With LDA, we obtain for a sheet of HfSTe (two layers, turned 180°, Te over Hf) a theoretical band gap of 0.00 eV.
With r²SCAN, we obtain for BaGe$_3$ (P6$_3$/mmc) an enthalpy of formation of -0.40 eV/atom.
Calculations on cubic rhenium(VI) oxide (Pm$\bar{3}$m) with RPBE yield a lowest optical phonon frequency at Γ (imaginary shown as negative) of 333.5 cm-1.
With r2SCAN+rVV10, we obtain for Ac$_2$TlRbTe$_4$ (R$\bar{3}$m) a density of 6.28 g/cm³, a formation energy ΔE$_{cp}$ relative to the most competing phases of 10 meV per atom and a cohesive energy per atom of 4.14 eV/atom.
Calculations on NbMoO$_6$H (Pc) with r2SCANh yield a theoretical band gap of 3.85 eV.
With r2SCAN+D3(BJ), we obtain for a nanosheet of Sb$_4$SSe$_2$Te$_3$ (Cm) (1 ML) a cleaving energy of 0.31 J/m^2.
With r²SCAN, we obtain for BaPt3CuAu (P-6m2) a mean atomic volume of 19.3 A^3/atom.
With r²SCAN, we obtain for Al$_5$CuHf$_2$ (P4/mmm) a line resistivity at 8 nm linewidth and 300 K (square cross-section, r2SCAN) of 27.8 μΩ·cm.
Calculations on half-Heusler TiNiGe (F-43m) with rSCAN yield a hole effective mass (harmonic mean over directions) of 0.811 m_0, a G$_H$ of 94.53 GPa, a Young's modulus E in the Hill approximation of 237.3 GPa, a C11 of 270.7 GPa and a C12 of 107.2 GPa.
Measurements on Tl2HgSnSe4 (I-42m) find a band gap of 1.26 eV. With HSE06, we obtain for Tl2HgSnSe4 (C222) a theoretical band gap of 1.20 eV.
With r²SCAN, we obtain for Ir$_2$Lu$_5$Si$_2$Te$_4$ (Pm) an enthalpy of formation of -1.29 eV/atom.
With r²SCAN, we obtain for SnPtY (P$\bar{6}$2m) a density of 10.29 g/cm³ and a DOS at the Fermi level of 0.29 per eV per atom.
With r²SCAN, we obtain for B2 InY (Pm$\bar{3}$m) a theoretical band gap of 0.00 eV.
Calculations on Al$_5$Mn$_4$Si$_3$ (P4mm) (double counting: fixed, kelvin: 600) with PBEsol+DMFT at 600 K with a fixed double counting, paramagnetic yield a DMFT spectral gap in the paramagnetic state of 0.0 eV, a mass enhancement m*/m from DFT+DMFT of 1.5, a Sommerfeld coefficient γ per formula unit from DMFT of 32.3 mJ/(mol K²), a largest long-lived local moment along one axis in paramagnetic DMFT of 0.5 Bohr magnetons and a largest instantaneous local magnetic moment along one axis from DMFT of 1.85 Bohr magnetons.
In the lab, CuTlSe2 (I-42d) shows a density of 7.11 g/cm³ (chalcopyrite, L.T.). Calculations on chalcopyrite CuTlSe$_2$ with r²SCAN yield a density of 6.88 g/cm³, a formation energy ΔE$_{cp}$ relative to the most competing phases of -1 meV per atom, a cohesive energy per atom of 3.06 eV/atom and a DOS at the Fermi level of 0.03 per eV per atom.
With r2SCAN, with faces that a learned potential relaxed and DFT didn't, we obtain for Sn$_3$Ni$_{12}$Te$_2$ (C2/m) an E$_{form}$ of a 5 nm particle from MLFF-relaxed slabs not re-relaxed in DFT of -0.005 eV/atom.
In experiments on unstrained NaCl (Fm-3m), the band gap is 9.0 eV (approximate, optical absorption). With HSE06@PBE, we obtain for rock-salt NaCl (Fm$\bar{3}$m) (-1.6% [110] uniaxial strain) a theoretical band gap of 6.47 eV.
With GGA-PBE, we obtain for Ti$_2$ZrHfN$_4$ (I$\bar{4}$m2) an electronic density of states near the Fermi level (within about 0.2 eV) of 0.394 states/eV per atom.
Calculations on Ga2TeSe4 (I4/m) with HSE06 yield a theoretical direct gap E$_g$^dir of 2.49 eV.
Calculations on Lu4RuOs (P4/mmm) with r²SCAN yield a formation energy ΔE$_{cp}$ relative to the most competing phases of 1 meV per atom and a DOS at the Fermi level of 0.38 per eV per atom.
With PBEsol+DMFT at 600 K with a fixed double counting, we obtain for Co$_7$Se$_8$ (P$\bar{3}$m1) (double counting: fixed, kelvin: 600) a proportion of states on the magnetic ions at the poorer edge of the DMFT band gap, defined as 0 if the gap is absent or set by a broad band of 0.0 %.
With r²SCAN, we obtain for WMoCGe (P3m1) a basal-plane resistivity due to electron-phonon scattering at 300 K of 34.85 μΩ·cm, a ρ$_c$ (phonon-limited, 300 K) of 14.80 μΩ·cm, a total EPC strength λ of 0.361 and an electronic MFP λ$_e$ (T = 300 K) of 6.865 nm.
With GGA-PBEsol, we obtain for AlIr$_2$Mg (Fm$\bar{3}$m) a logarithmic average phonon frequency ω$_{log}$ of 17.3 meV and a λ⟨ω²⟩ of 65 meV².
Calculations on Ta$_2$Hg$_2$O$_7$ (Fd$\bar{3}$m) with r2SCAN+rVV10 yield an enthalpy of formation of -2.20 eV/atom.
With r2SCAN with independent particles and HSE06's gap, where absorption reaches 1 per μm, we obtain for BSeBr (Pnma) (gap: HSE06, wavelength: 589, thickness: 500) (remark: by direct transitions alone, 0.12 eV above the indirect gap) a photon energy at which the absorption coefficient reaches 1 μm⁻¹ of 3.08 eV.
Calculations on CaN2 (Immm) with r²SCAN yield a density of 2.73 g/cm³, a formation energy ΔE$_{cp}$ relative to the most competing phases of 15 meV per atom, a cohesive energy per atom of 4.50 eV/atom and a DOS at the Fermi level of 0.16 per eV per atom.
Calculations on Cs2AgAsBr6 (Fm-3m, #225) with GGA-PBEsol yield an incompressibility of 30 GPa.
Calculations on AgCd (Pm-3m) (-1.2% uniaxial strain along [111]) with GGA-PBEsol yield a basal-plane resistivity scaling figure of merit (ρ$_{0λ}$) of 8.994 10⁻¹⁶ Ω m², an out-of-plane (c-axis) ρλ product of 8.789 10⁻¹⁶ Ω m², a ΔE vs. the undeformed cell of 0.952 meV per atom and a uniaxial stress σ (positive in tension) of -1.628 GPa.
Calculations on Ta$_2$Hf$_3$Fe$_2$O$_{13}$ (Cm) with GGA-PBE yield a mean atomic volume of 13.6 A^3/atom.
With r2SCAN+D4, we obtain for (C$_2$H$_3$NCl$_2$)(C$_3$N$_3$Cl$_3$)(Cl$_2$) (P1) a density of 1.77 g/cm³.
In the lab, LaSb (Fm-3m) shows a cohesive energy of 913 kJ/mol (heats of formation). Calculations on rock-salt lanthanum monoantimonide (Fm$\bar{3}$m) with r²SCAN yield a density of 6.12 g/cm³, a formation energy ΔE$_{cp}$ relative to the most competing phases of -291 meV per atom, a cohesive energy per atom of 4.77 eV/atom and a DOS at the Fermi level of 0.06 per eV per atom.
Calculations on Co$_9$P (P4/m) with r²SCAN yield a maximum atomic magnetic moment μ$_{max}$ of 1.97 Bohr magnetons, a μ_0M_s of 1.74 T, an absolute spin polarisation at the Fermi level of 60 % and an energy of the lowest non-ferromagnetic order relative to the ferromagnetic state of 154 meV per magnetic atom.